First-principles data

1. hafnium oxide, hafnium-vacancy-assisted migration of hafnium-site niobium, polar orthorhombic, q=-3: RPA+ on HSE06's orbitals (remark: The r2SCAN search in the smaller supercell gave a path whose top lies 0.3 eV above this path's highest saddle in that same cell; this method missed its lab check) Em along [0 0 1] 2.80 eV
2. tantalum palladium selenide (Ta₂Pd₃Se₈) in Pbam, bromine atom occupying a selenium lattice site, Wyck. 4h, x/a = 0.07, y/b = 0.38, z/c = 0.5: DD-RSH-CAM ε(+/0) − Ev 0.91 eV, Ec − ε(+/0) 0.34 eV
3. lithium tantalum oxide (Li₂TaO₃) in C2/m: r2SCAN frequency of the most intense IR-active phonon 258 cm-1, band strength A of the most intense IR absorption 474 km/mol, infrared intensity sum 4416 km/mol, highest LO frequency of the IR-active modes 739 cm-1
4. YTe2 in P4/nmm, (001) surface, ending in Te over Y: r2SCAN+rVV10 E_surf 0.58 J m⁻²
5. intermetallic Ag₃TiAl₄ in P4/mmm, constrained to the Ag₃CoAl₄ lattice: LDA mean density of states in a window of roughly ±0.2 eV centred on EF 0.325 states/eV per atom
6. scandium bismuth selenide (Sc₃Bi₂Se) in Fddd: r2SCAN with the coupling to phonons γ (r2SCAN) 7.54 mJ/(mol K²)
7. calcium silver silicide (CaAg₂Si₂) in I4/mmm: r2SCAN K0 84 GPa
8. ordered Zr₀.₇₅Ti₀.₂₅N in Cmmm, neutral nitrogen vacancy (next to 1 Ti and 5 Zr), simulation box of 32 atoms: LDA mean density of states in a window of roughly ±0.4 eV centred on EF 0.375 states/eV per atom
9. intermetallic Ta₂MoPd in P4/mmm: PBEsol+SOC mean density of states in a window of roughly ±0.2 eV centred on EF 0.824 states/eV per atom, Fermi velocity averaged over the Fermi surface 3.927 10⁵ m/s
10. RbSc(SeO₃)₂ in P6₃mc, single point on the r2SCAN geometry: DD-r2SCANH with spin-orbit coupling calculated energy band gap 7.63 eV; vs expt.: optical gap = 4.9 eV (298 K, UV-vis diffuse reflectance)
11. intermetallic CaAu₃Ga₂ in P6₃/mmc: r2SCAN worst-axis resistivity scaling figure of merit ρ0 × λ 16.5 ×10⁻¹⁶ Ω m²
12. tellurobismuthite (bismuth telluride), -2.4% strain applied along the [11̄00] axis: rVV10 lowest zone-center optical phonon frequency (negative if imaginary) 37.84 cm-1
13. yttrium aluminum oxide (YAl₃O₆) in C2/c, calculated at 300 K: r2SCAN 50% quantile of the κL-weighted phonon frequency distribution for a 100 nm grain size 109 cm-1, 90% quantile of the κL-weighted phonon frequency distribution for a 100 nm grain size 372 cm-1
14. bismuth octaborate(001) in P1̄, terminated by O over BiB₂O₃: r2SCAN E_surf 0.59 J m⁻²
15. Nb₀.₇₅Zr₀.₂₅B₂ in P6/mmm, substitutionally disordered alloy: r2SCAN ΔEf -0.83 eV atom⁻¹
16. rubidium copper platinum oxide (Rb₂CuPtO₄) in Amm2: HSE06 magnitude of the largest Pt magnetic moment within atomic spheres 0.46 Bohr magnetons
17. tin magnesium oxide (Sn₃MgO₄) in Amm2: rVV10 lowest zone-center optical phonon frequency (negative if imaginary) 74.04 cm-1
18. TiIr5Al4 in P4/mmm: r2SCAN R at λ = 450 nm 45 %, R at λ = 550 nm 43 %, R at λ = 633 nm 46 %, R at λ = 650 nm 47 %
19. intermetallic IrCo₅Al₆(010) in Cmmm, t_film = 18.2 Å: PBEsol mean density of states in a window of roughly ±0.2 eV centred on EF 0.467 states/eV per atom
20. barium iridium oxide (BaIrO₄) in P1̄: r2SCAN ΔEf -1.58 eV atom⁻¹
21. PbSe3 in P21/m: HSE06 + spin-orbit coupling smallest eigenvalue of the σ/τ tensor at zero doping and 300 K 0.0013 ×10¹⁸ per Ω m s, smallest eigenvalue of the σ/τ tensor at zero doping and 600 K 0.16 ×10¹⁸ per Ω m s, smallest eigenvalue of the σ/τ tensor at zero doping and 900 K 0.92 ×10¹⁸ per Ω m s
22. Tl₃YSb₂Se₆ in C2/m: r2SCAN+rVV10 average QTAIM atomic volume of Tl 30.3 Å³, average QTAIM atomic volume of Y 15.5 Å³, average QTAIM atomic volume of Sb 22.2 Å³, average QTAIM atomic volume of Se 31.7 Å³
23. calcium magnesium palladium silicide (CaMgPd₂Si₂) in P3̄m1: MS2 ΔEf -0.56 eV atom⁻¹
24. C₁₃H₁₂CuN₂O₈ in P1̄: r2SCAN+rVV10 main component Vzz of the EFG tensor at Cu -11.8 ×10²¹ V/m², Cu quadrupolar asymmetry parameter ηQ 0.74, size of the Cu NMR quadrupolar coupling CQ 62.8 MHz, position of the highest-frequency peak in the copper NQR spectrum 34.1 MHz